First-principles data

## MnPS (space group Pmn21)
r2SCAN meta-GGA results
highest spin moment in any atom-centred sphere: 3.71 μB
energy change from the most favourable altermagnetic order to the most favourable competing order: -97 meV per magnetic atom

## CoS<sub>2</sub>O<sub>6</sub>F<sub>2</sub> (space group P-3, #147)
r2SCAN+U+rVV10 results
m<sub>n</sub>* parallel to the (001) plane: 14 m₀

## stannite Cu<sub>2</sub>ZnGeSe<sub>4</sub>, uniaxially strained by +3% along [110], zero transverse strain
GAM results
E<sub>strained</sub> − E<sub>unstrained</sub>: 4.915 meV/atom
uniaxial normal stress (compression negative): 2.307 GPa

## NiAl(110) on SiC(110) (zinc blende structure)
r2SCAN+rVV10 with HSE06 band edges results
n-type barrier height: 0.63 eV

## K<sub>2</sub>Sm<sub>2</sub>IrO<sub>7</sub> (space group R-3c, #167)
r2SCAN meta-GGA results
net moment of the non-4f electrons: 0.00 μB per formula unit

## SrGd<sub>2</sub>O<sub>4</sub> (space group Fd-3m, #227)
r2SCAN meta-GGA results
highest spin moment in any atom-centred sphere: 6.86 μB
mean spin-splitting energy over the uppermost 1 eV of the occupied bands: 0.037 eV
average spin splitting in the lowest 1 eV of unoccupied states: 0.038 eV
energy change from the most favourable altermagnetic order to the most favourable competing order: 0.0 meV per magnetic atom
experimental value: SrGd2O4 (Pnma): ordered moment = 6.8 μB (for Gd, 1.6 K, powder neutron diffraction)

## Ba<sub>4</sub>NiRe<sub>2</sub>O<sub>12</sub> (space group R-3m, #166)
HSE06 hybrid DFT results
theoretical E<sub>g</sub>: 3.39 eV

## Ba<sub>4</sub>Sr<sub>2</sub>La<sub>2</sub>Co<sub>4</sub>O<sub>15</sub> (space group Cc, #9)
r2SCAN+U results
E<sub>VBM</sub> − E<sub>VBM</sub>(opposite spin): 0.05 eV
opposite-spin conduction band edge above the CBM: 0.07 eV

## chalcopyrite InGaP2 (space group I-42d), In vacancy, in the growth that favours it most
r2SCAN with HSE06 band edges results
E<sub>form</sub> at the VBM (q = +3): 1.54 eV
E<sub>form</sub> at the VBM (q = +2): 2.00 eV
E<sub>form</sub> at the VBM (q = +1): 2.29 eV
E<sub>form</sub> at the VBM (q = 0): 3.55 eV
E<sub>form</sub> at the VBM (q = -2): 5.12 eV
E<sub>form</sub> at the VBM (q = -3): 6.34 eV

## CoRh (space group P-6m2, #187)
r2SCAN meta-GGA results
remark: metallic, and in good metals electrons carry most of the heat
K/μ: 2.15
longitudinal wave velocity: 6.07 km/s
shear wave velocity: 3.25 km/s
average elastic wave velocity v<sub>m</sub>: 3.63 km/s
Θ<sub>D</sub>: 465 K
amorphous limit of the lattice thermal conductivity: 1.3 W/(m·K)

## SbSeS (space group Cm, #8)
rev-vdW-DF2 results
bulk modulus K: 26 GPa

## trirutile MgBi<sub>2</sub>O<sub>6</sub>, (001) slab, d<sub>slab</sub> = 19.6 Å
PBEsol+D3(BJ) results
E<sub>vac</sub> − E<sub>CBM</sub>: 6.56 eV

## LaPtGa<sub>2</sub>Ge (space group I4mm, #107)
r2SCAN meta-GGA results
reflectivity at 450 nm: 52 %
reflectivity at 550 nm: 56 %
reflectivity at 633 nm: 56 %
reflectivity at 650 nm: 55 %

## Ra<sub>2</sub>Ti<sub>6</sub>O<sub>11</sub>N<sub>2</sub> (space group Cm, #8)
r2SCAN meta-GGA results
volume: 13.1 Å3/atom

## ordered Zr<sub>0.5</sub>Ti<sub>0.5</sub>Ni (space group P2<sub>1</sub>/m, #11)
r2SCAN meta-GGA results
remark: metallic, and in good metals electrons carry most of the heat
K/μ: 4.27
longitudinal wave velocity: 5.35 km/s
shear wave velocity: 2.26 km/s
average elastic wave velocity v<sub>m</sub>: 2.56 km/s
Θ<sub>D</sub>: 308 K
amorphous limit of the lattice thermal conductivity: 0.90 W/(m·K)

## TiNi7Sb2As2 (space group I4/mmm), 121Sb Mössbauer spectrum
r2SCAN meta-GGA results
Sb isomer shift δ (vs. InSb): -0.57 mm/s
Sb quadrupole interaction eQV_zz: -1.57 mm/s
Sb-site V<sub>zz</sub>: 3.58 ×10²¹ V/m²
EFG asymmetry parameter η at the Sb site: 0.00

## CuCo<sub>3</sub>O<sub>4</sub> (space group I4/mmm, #139)
r2SCAN+U results
saturation magnetization: 0.00 T
magnitude of the spin polarization at the Fermi level: 0.00 %
energetic preference for ferromagnetism over the lowest-lying alternative ordering: -38 meV per magnetic atom

## Ba<sub>2</sub>Co(SeO<sub>3</sub>)<sub>2</sub>Cl<sub>2</sub> (space group Pnnm, #58)
r2SCAN+U shifted to the HSE06 gap results
a-axis refractive index at 589 nm: 1.89
RI at 589 nm (along b): 1.82
index of refraction along c at a wavelength of 589 nm: 1.89

## AuAsOS (space group P21)
r2SCAN meta-GGA results
K/μ: 1.85
longitudinal wave velocity: 2.08 km/s
shear wave velocity: 1.17 km/s
average elastic wave velocity v<sub>m</sub>: 1.30 km/s
Θ<sub>D</sub>: 136 K
amorphous limit of the lattice thermal conductivity: 0.30 W/(m·K)

## pyrochlore In<sub>2</sub>Ge<sub>2</sub>O<sub>7</sub>
HSEsol results
formation energy per atom: -1.77 eV per atom

## YScSi<sub>2</sub>O<sub>7</sub> (space group P2/c, #13)
r2SCAN meta-GGA results
bulk modulus K: 161 GPa

## AgCr<sub>2</sub>BiCl<sub>8</sub> (space group I422, #97)
r2SCAN meta-GGA results
remark: not the ground state
electron band mass: 1.41 m₀

## InNbF6 (space group Fm-3m)
r2SCAN meta-GGA results
remark: has imaginary modes
minimum phonon frequency (negative if imaginary): -31 cm-1
maximum phonon frequency: 671 cm-1
ω<sub>LO</sub>,max at Γ: 671 cm-1

## La<sub>2</sub>FePdN (space group P4/mmm, #123)
r2SCAN meta-GGA results
remark: metallic, and in good metals electrons carry most of the heat
K/μ: 2.36
longitudinal wave velocity: 4.45 km/s
shear wave velocity: 2.32 km/s
average elastic wave velocity v<sub>m</sub>: 2.59 km/s
Θ<sub>D</sub>: 283 K
amorphous limit of the lattice thermal conductivity: 0.68 W/(m·K)

## BaSbO(BO<sub>3</sub>) (space group Pnma, #62), oxygen-site nitrogen, 8d site (0.21, 0.51, 0.39), growth conditions most favorable to the defect
r2SCAN with HSE06 band edges results
E<sub>form</sub> at the VBM (q = +1): 2.37 eV
E<sub>form</sub> at the VBM (q = 0): 2.95 eV
E<sub>form</sub> at the VBM (q = -1): 4.74 eV

## HgSH (space group P2<sub>1</sub>/c, #14)
r2SCAN + SOC results
band gap E<sub>g</sub> including spin-orbit coupling (r2SCAN): 1.99 eV

## Mg2CdZnO4 (space group I-42m)
r2SCAN meta-GGA results
mass density: 4.71 g/cm3
decomposition energy ΔE<sub>d</sub> (compound minus competing phases): 100 meV/atom
crystal binding energy relative to isolated atoms: 4.27 eV per atom

## C<sub>14</sub>H<sub>17</sub>N<sub>5</sub> (space group P-1, #2)
HSE06 hybrid DFT results
theoretical E<sub>g</sub>: 3.65 eV

## YPuO2Te (space group I4mm)
r2SCAN meta-GGA results
volume: 19.9 Å3/atom

## Cu<sub>2</sub>CdPbSeS<sub>3</sub> (space group P1, #1)
SevenNet-l3i5 (machine-learned potential) results
G<sub>VRH</sub>: 13.11 GPa
aggregate Young's modulus Y (VRH): 36.46 GPa
Hill-averaged Poisson ratio: 0.390
isotropic aggregate V<sub>P</sub>: 3.630 km/s
transverse acoustic velocity v<sub>T</sub> in polycrystalline form: 1.542 km/s
θ<sub>D</sub>^el: 181.4 K

## 4H-SiC covered by a-SiZrO<sub>4</sub>
dielectric-dependent PBE0 results
remark: a learned potential made the glass
theoretical energy gap of the insulator: 7.31 eV

## La4PtAgAu2 (space group R-3m)
r2SCAN meta-GGA results
average atomic basin volume of lanthanum from Bader analysis: 22.7 Å³
average atomic basin volume of platinum from Bader analysis: 31.2 Å³
average atomic basin volume of silver from Bader analysis: 27.5 Å³
average atomic basin volume of gold from Bader analysis: 30.9 Å³